We ran r²SCAN+U on hexagonal gadolinium ferrite (P6_3cm) and found that its calculated least direct gap is 1.84 eV and its calculated band gap with spin-orbit coupling is 1.76 eV. Experiment gives GdFeO3 (Pnma) a band gap of 2.21 eV (powder, UV-vis absorption) and a band gap of 2.18 eV (powder, UV-vis diffuse reflectance). When Hf8N5 (P-4m2) is calculated with r²SCAN, the shear modulus is 92 GPa and the Young's modulus is 242 GPa. When MgCoCrS4 (Imma) is calculated with r²SCAN, the Neel temperature is 49 K, the mean field temperature is 93 K, the Curie Weiss temperature is 30 K, the magnon bandwidth is 33 meV, the fastest magnon speed is 4.2 km/s and the slowest magnon speed is 1.9 km/s. When RuAgAs (P4/nmm) is calculated with r²SCAN, the states at the Fermi level per eV per atom of its element (Ru 4d) is 0.45, the states at the Fermi level per eV per atom of its element (Ag 4d) is 0.025, the states at the Fermi level per eV per atom of its element (As 4s) is 0.007 and the states at the Fermi level per eV per atom of its element (As 4p) is 0.10.